Simulation summary

a-Si28.8Zr3.6B3.2O54.1N10.3 by r²SCAN+rVV10 (remark: a learned potential made the glass) → harmonic heat capacity at 100 K 0.236 J/g·K, harmonic heat capacity at 150 K 0.375 J/g·K, harmonic heat capacity at 200 K 0.494 J/g·K, harmonic heat capacity at 250 K 0.595 J/g·K, harmonic heat capacity at 300 K 0.679 J/g·K, harmonic heat capacity at 400 K 0.808 J/g·K
B2NP (Pmn2_1, orthorhombic), -2.25% strain along [010], no Poisson relaxation by HSE06 hybrid DFT → calculated lowest direct bandgap 1.730 eV
AgBS2 (I-42d, tetragonal) by r2SCAN meta-GGA → C11 151 GPa, C12 80.4 GPa, C13 82.0 GPa, C33 109 GPa, C44 20.3 GPa, C66 43.8 GPa
HfGa2Ge (I4/mmm, tetragonal) by r2SCAN meta-GGA → calculated bandgap energy 0.0 eV
LiTaO3 (R3m) by r2SCAN meta-GGA → spontaneous polarization 72.6 μC cm⁻², switching energy barrier ΔE (upper limit) 62.7 meV per atom, upper limit on the depth of the polar energy well 62.7 meV per atom, upper bound on the ideal switching field 17.5 MV/cm, E_nonpolar − E_polar 62.7 meV per atom; vs observed: LiTaO3 (lithium niobate type, R3c): spontaneous polarisation = 50 μC/cm² (maximum value)
MgZnPo2 (I-42d) by r²SCAN+rVV10 → occupation n_3d per Zn atom 10, band center ε_3d − E_VBM of occupied Zn states -6.74 eV, occupation n_6p per Po atom 5.1, band center ε_6p − E_VBM of occupied Po states -1.90 eV
RbFeF4 (Pmmn) by r²SCAN+U → nearest-neighbour bond length d(Fe–F) 1.88 angstrom, nearest-neighbour bond length d(Rb–F) 2.84 angstrom
InSiS3 (P-31m), holes by HSE06+SOC → S (900 K, doping 1e+18 cm⁻³) 737 μV K⁻¹, S (900 K, doping 1e+19 cm⁻³) 539 μV K⁻¹, S (900 K, doping 1e+20 cm⁻³) 341 μV K⁻¹, S (900 K, doping 1e+21 cm⁻³) 146 μV K⁻¹
Al5As2PSe3 (Pmm2, orthorhombic) by r2SCAN meta-GGA → ⟨q_Bader⟩(Al) 2.16 e, ⟨q_Bader⟩(As) -2.09 e, ⟨q_Bader⟩(P) -2.19 e, ⟨q_Bader⟩(Se) -1.48 e
YCo2Ga2 (P4/nmm), (100) surface, 8.1 Å film by DFT (PBEsol) → calculated bandgap energy 0.0 eV
V4MoFe (P4/mmm, tetragonal) by r2SCAN meta-GGA → volume-specific absorption cross-section σ_abs/V of a small sphere in H₂O (400–700 nm) 10 μm²/μm³, volume-specific absorption cross-section σ_abs/V of a small sphere in H₂O (700–1350 nm) 3.5 μm²/μm³
LaTaN2O (Pmc2_1, orthorhombic) by DFT (PBEsol) → bulk elastic modulus 185 GPa
Al6Ge5 (R-3c, rhombohedral), positive charge carriers (holes) by HSE06+SOC → S (900 K, doping 1e+18 cm⁻³) 108 μV K⁻¹, S (900 K, doping 1e+19 cm⁻³) 418 μV K⁻¹, S (900 K, doping 1e+20 cm⁻³) 262 μV K⁻¹, S (900 K, doping 1e+21 cm⁻³) 139 μV K⁻¹
Cu(C2SO4F3)2·4H2O (P-1, triclinic) by r²SCAN+U+rVV10 → magnetic moment per atom 0.0 μB/atom
IrPtSi2 (Pmn21) by HSE06 hybrid DFT → electronic DOS in a window of about ±0.2 eV centered on the Fermi energy 0.103 states/eV per atom
SnSiSe3 (P2_1/c, monoclinic), N_Se, Wyckoff position 4e (0.51, 0.72, 0.81), at the chemical potential limit most favorable to the defect by r²SCAN+rVV10 with HSE06 band edges (remark: further charges may be stable) → energy of defect formation with the Fermi level at the gap centre 1.56 eV
Sr3Mg4Ag4 (Immm, orthorhombic) by r2SCAN meta-GGA → E_form -0.2 eV/atom
Hf2TaB6 (P6/mmm, hexagonal) by HSE06 hybrid DFT → calculated bandgap energy 0.0 eV
Si11As4 (P-3m1, trigonal) by r2SCAN meta-GGA → mean atomic volume 22 Å3/atom
Bi4O7 (P-1, triclinic) by HSE06 hybrid DFT → calculated min. direct gap 2.54 eV, calculated E_g (with SOC) 2.34 eV, mass density 9.12 g/cm³, decomposition energy (negative if stable) 4 meV per atom; vs observed: band gap = 1.82 eV (powder, UV-vis diffuse reflectance)
Ba2CuGaS4 (P2_1/m, monoclinic), absolute temperature 300 K by r2SCAN meta-GGA → phonon frequency below which 50% of the heat is carried for a grain size of 100 nm 50 cm-1, phonon frequency below which 90% of the heat is carried for a grain size of 100 nm 169 cm-1
KTlLi4Nb2S8 (Pm, monoclinic) by HSE06 hybrid DFT → E_form -1.2 eV/atom
FeHf(SO4)3 (Cc, monoclinic) by HSE06 hybrid DFT → magnitude of the largest Fe magnetic moment within atomic spheres 3.51 Bohr magnetons
a-Si36.5Sr4.5O21.8N37.2 by r2SCAN meta-GGA (remark: a learned potential made the glass) → ε_s 8.461